Simulation summary

Crystal  Symmetry  Case  experiment  Theory  Result
cubic BAs  F-43m  +2.4% biaxial strain in the (111) plane  unstrained BAs (F-43m): thermal conductivity 1160 W/(m K) (295 K, time-domain thermoreflectance); unstrained BAs (zincblende, F-43m): thermal conductivity 1180 W/(m K) (single crystal, 298 K, isotopically pure 11B, highest of many spots, time-domain thermoreflectance), thermal conductivity 1300 W/(m K) (single crystal, 298 K, nearly defect-free)  PET-OMAD-S (machine-learned potential)  lattice thermal conductivity at 300 K, averaged over x, y and z 746.3 W/(m·K); lattice thermal conductivity κ_⊥ (normal to c) at 300 K 730.8 W/(m·K); c-axis component of the lattice thermal conductivity tensor at 300 K 777.5 W/(m·K); Tr(κ_L)/3 at 300 K with zero isotopic mass variance 819.3 W/(m·K)
calcium fluoride  Fm-3m  +2% (111) biaxial strain  unstrained CaF2 (Fm-3m): thermal conductivity 9.7 W/(m K) (Kodak Irtran 3), thermal conductivity 9.7 W/(m K)  PET-OMat-S (machine-learned potential)  lattice thermal conductivity at 300 K, averaged over x, y and z 4.933 W/(m·K); lattice thermal conductivity κ_⊥ (normal to c) at 300 K 4.631 W/(m·K); c-axis component of the lattice thermal conductivity tensor at 300 K 5.539 W/(m·K); Tr(κ_L)/3 at 300 K with zero isotopic mass variance 4.945 W/(m·K)
zinc-blende AlP  F-43m  -  thermal conductivity 0.9 W/(cm K) (300 K)  DFT (PBEsol)  lattice thermal conductivity at 300 K, averaged over x, y and z 86.43 W/(m·K); Tr(κ_L)/3 at 300 K with zero isotopic mass variance 86.43 W/(m·K)
AlAs3Ga2  I-4m2  under uniaxial strain of +1.5% in the [100] direction  -  PET-MAD-S 1.6 (machine-learned potential)  lattice thermal conductivity at 300 K, averaged over x, y and z 31.93 W/(m·K); lattice thermal conductivity κ_⊥ (normal to c) at 300 K 35.93 W/(m·K); c-axis component of the lattice thermal conductivity tensor at 300 K 23.93 W/(m·K); Tr(κ_L)/3 at 300 K with zero isotopic mass variance 32.49 W/(m·K)
C3Si2Ti  P3m1  +1.5% (0001) biaxial strain  -  PET-OMat-S (machine-learned potential)  lattice thermal conductivity at 300 K, averaged over x, y and z 95.80 W/(m·K); lattice thermal conductivity κ_⊥ (normal to c) at 300 K 116.4 W/(m·K); c-axis component of the lattice thermal conductivity tensor at 300 K 54.57 W/(m·K); Tr(κ_L)/3 at 300 K with zero isotopic mass variance 106.1 W/(m·K)
KLaTe2  R-3m  -  -  PET-OMat-S (machine-learned potential)  lattice thermal conductivity at 300 K, averaged over x, y and z 2.025 W/(m·K); lattice thermal conductivity κ_⊥ (normal to c) at 300 K 2.479 W/(m·K); c-axis component of the lattice thermal conductivity tensor at 300 K 1.116 W/(m·K); Tr(κ_L)/3 at 300 K with zero isotopic mass variance 2.050 W/(m·K)
Al3AsSb2  P3m1  +3% uniaxial strain along [0001]  -  PET-OMAD-S (machine-learned potential)  lattice thermal conductivity at 300 K, averaged over x, y and z 26.71 W/(m·K); lattice thermal conductivity κ_⊥ (normal to c) at 300 K 28.41 W/(m·K); c-axis component of the lattice thermal conductivity tensor at 300 K 23.32 W/(m·K); Tr(κ_L)/3 at 300 K with zero isotopic mass variance 27.13 W/(m·K)
zinc-blende CdSe  F-43m  +1.6% biaxial strain in the (001) plane  CdSe (hexagonal, P63mc): thermal conductivity 6.9 W/(m K) (single crystal, along c, undoped); unstrained CdSe (hexagonal, P63mc): thermal conductivity 0.09 W/(cm K); unstrained CdSe (hexagonal, point group 6mm, P63mc): thermal conductivity 6.2 W/(m K) (single crystal, in the basal plane, 293 K)  PET-MAD-S 1.6 (machine-learned potential)  lattice thermal conductivity at 300 K, averaged over x, y and z 9.582 W/(m·K); lattice thermal conductivity κ_⊥ (normal to c) at 300 K 9.666 W/(m·K); c-axis component of the lattice thermal conductivity tensor at 300 K 9.415 W/(m·K); Tr(κ_L)/3 at 300 K with zero isotopic mass variance 9.852 W/(m·K)
AlGaInP3  P3m1  under uniaxial strain of +1.6% in the [0001] direction  -  PET-OMAD-S+D3(BJ) (machine-learned potential)  lattice thermal conductivity at 300 K, averaged over x, y and z 31.20 W/(m·K); lattice thermal conductivity κ_⊥ (normal to c) at 300 K 35.31 W/(m·K); c-axis component of the lattice thermal conductivity tensor at 300 K 22.97 W/(m·K); Tr(κ_L)/3 at 300 K with zero isotopic mass variance 31.71 W/(m·K)
CaP2Zn2  P-3m1  -  thermal conductivity 3.3 W/(m K) (295 K, experimental lattice thermal conductivity)  PET-OMat-S (machine-learned potential)  lattice thermal conductivity at 300 K, averaged over x, y and z 4.900 W/(m·K); lattice thermal conductivity κ_⊥ (normal to c) at 300 K 5.350 W/(m·K); c-axis component of the lattice thermal conductivity tensor at 300 K 4.001 W/(m·K); Tr(κ_L)/3 at 300 K with zero isotopic mass variance 5.033 W/(m·K)
CdZnSe2  P-4m2  -  -  PET-OMat-S (machine-learned potential)  lattice thermal conductivity at 300 K, averaged over x, y and z 6.925 W/(m·K); lattice thermal conductivity κ_⊥ (normal to c) at 300 K 7.145 W/(m·K); c-axis component of the lattice thermal conductivity tensor at 300 K 6.485 W/(m·K); Tr(κ_L)/3 at 300 K with zero isotopic mass variance 7.083 W/(m·K)
KO2Tl  R-3m  -  -  PET-MAD-S 1.6 (machine-learned potential)  lattice thermal conductivity at 300 K, averaged over x, y and z 4.664 W/(m·K); lattice thermal conductivity κ_⊥ (normal to c) at 300 K 5.349 W/(m·K); c-axis component of the lattice thermal conductivity tensor at 300 K 3.293 W/(m·K); Tr(κ_L)/3 at 300 K with zero isotopic mass variance 4.679 W/(m·K)
CdCl2-type cadmium bromide  R-3m  under 4 GPa  -  PET-OMAD-S+D3(BJ) (machine-learned potential)  lattice thermal conductivity at 300 K, averaged over x, y and z 2.951 W/(m·K); lattice thermal conductivity κ_⊥ (normal to c) at 300 K 3.126 W/(m·K); c-axis component of the lattice thermal conductivity tensor at 300 K 2.603 W/(m·K); Tr(κ_L)/3 at 300 K with zero isotopic mass variance 2.968 W/(m·K)
Al2BN3  I-4m2  -  -  PET-OMat-S (machine-learned potential)  lattice thermal conductivity at 300 K, averaged over x, y and z 38.38 W/(m·K); lattice thermal conductivity κ_⊥ (normal to c) at 300 K 42.97 W/(m·K); c-axis component of the lattice thermal conductivity tensor at 300 K 29.19 W/(m·K); Tr(κ_L)/3 at 300 K with zero isotopic mass variance 38.70 W/(m·K)
wurtzite beryllium telluride  -  -  -  PET-OMat-S (machine-learned potential)  lattice thermal conductivity at 300 K, averaged over x, y and z 60.41 W/(m·K); lattice thermal conductivity κ_⊥ (normal to c) at 300 K 61.57 W/(m·K); c-axis component of the lattice thermal conductivity tensor at 300 K 58.10 W/(m·K); Tr(κ_L)/3 at 300 K with zero isotopic mass variance 114.8 W/(m·K)
tetragonal rutile tin dioxide  -  +4.5% (001) biaxial strain  unstrained SnO2 (P42/mnm): thermal conductivity 30.3 W/(m K) (ceramic, 311 K, 98% SnO2, bulk density 6.62 g/cm3), thermal conductivity 98 W/(m K) (along c, 300 K); unstrained SnO2 (rutile, P42/mnm): thermal conductivity 55 W/(m K) (in the basal plane)  PET-OMat-S (machine-learned potential)  lattice thermal conductivity at 300 K, averaged over x, y and z 22.04 W/(m·K); lattice thermal conductivity κ_⊥ (normal to c) at 300 K 13.34 W/(m·K); c-axis component of the lattice thermal conductivity tensor at 300 K 39.44 W/(m·K); Tr(κ_L)/3 at 300 K with zero isotopic mass variance 22.94 W/(m·K)
wurtzite zinc oxide  -  under uniaxial strain of +1% in the [0001] direction  unstrained ZnO (P63mc): thermal conductivity 60 W/(m K) (300 K), thermal conductivity 54 W/(m K) (single crystal, along c, 300 K); unstrained ZnO (wurtzite, P63mc): thermal conductivity 60 W/(m K) (in the basal plane)  PET-OMAD-S+D3(BJ) (machine-learned potential)  lattice thermal conductivity at 300 K, averaged over x, y and z 43.43 W/(m·K); lattice thermal conductivity κ_⊥ (normal to c) at 300 K 40.15 W/(m·K); c-axis component of the lattice thermal conductivity tensor at 300 K 49.99 W/(m·K); Tr(κ_L)/3 at 300 K with zero isotopic mass variance 48.24 W/(m·K)
zinc-blende aluminum arsenide  -  -  thermal conductivity 84 W/(m K) (sphalerite, 300 K)  DFT (PBEsol)  lattice thermal conductivity at 300 K, averaged over x, y and z 74.72 W/(m·K); Tr(κ_L)/3 at 300 K with zero isotopic mass variance 74.72 W/(m·K)
magnesium sulfide  F-43m  -  -  DFT (PBEsol)  lattice thermal conductivity at 300 K, averaged over x, y and z 32.93 W/(m·K); Tr(κ_L)/3 at 300 K with zero isotopic mass variance 34.32 W/(m·K)
antifluorite lithium selenide  -  under uniaxial strain of -2% in the [111] direction  -  PET-MAD-S 1.6 (machine-learned potential)  lattice thermal conductivity at 300 K, averaged over x, y and z 12.28 W/(m·K); lattice thermal conductivity κ_⊥ (normal to c) at 300 K 12.12 W/(m·K); c-axis component of the lattice thermal conductivity tensor at 300 K 12.61 W/(m·K); Tr(κ_L)/3 at 300 K with zero isotopic mass variance 13.48 W/(m·K)
wurtzite GaN  P63mc  -  thermal conductivity 2 W/(cm K) (approximate), thermal conductivity 200 W/(m K) (single crystal, 1e+18 carriers per cm³, in the basal plane, 298 K, n-type, laser flash), thermal conductivity 200 W/(m K) (along c)  PET-OMat-S (machine-learned potential)  lattice thermal conductivity at 300 K, averaged over x, y and z 188.6 W/(m·K); lattice thermal conductivity κ_⊥ (normal to c) at 300 K 191.9 W/(m·K); c-axis component of the lattice thermal conductivity tensor at 300 K 181.9 W/(m·K); Tr(κ_L)/3 at 300 K with zero isotopic mass variance 252.2 W/(m·K)
antifluorite sodium oxide  -  under uniaxial strain of -2% in the [001] direction  -  PET-OMAD-S (machine-learned potential)  lattice thermal conductivity at 300 K, averaged over x, y and z 7.415 W/(m·K); lattice thermal conductivity κ_⊥ (normal to c) at 300 K 7.521 W/(m·K); c-axis component of the lattice thermal conductivity tensor at 300 K 7.202 W/(m·K); Tr(κ_L)/3 at 300 K with zero isotopic mass variance 7.416 W/(m·K)
cubic BaF2  Fm-3m  -1.2% uniaxial strain along [001]  unstrained BaF2 (Fm-3m): thermal conductivity 0.109 W/(cm K), or 10.9 W/(m K) (single crystal, 305 K), thermal conductivity 11.7 W/(m K); unstrained BaF2 (cubic, Fm-3m): thermal conductivity 11.7 W/(m K) (286 K)  PET-OMat-S+D3(BJ) (machine-learned potential)  lattice thermal conductivity at 300 K, averaged over x, y and z 7.243 W/(m·K); lattice thermal conductivity κ_⊥ (normal to c) at 300 K 7.185 W/(m·K); c-axis component of the lattice thermal conductivity tensor at 300 K 7.359 W/(m·K); Tr(κ_L)/3 at 300 K with zero isotopic mass variance 7.261 W/(m·K)
zinc-blende beryllium sulfide  -  -  -  PET-MAD-S 1.6 (machine-learned potential)  lattice thermal conductivity at 300 K, averaged over x, y and z 162.9 W/(m·K); Tr(κ_L)/3 at 300 K with zero isotopic mass variance 177.0 W/(m·K)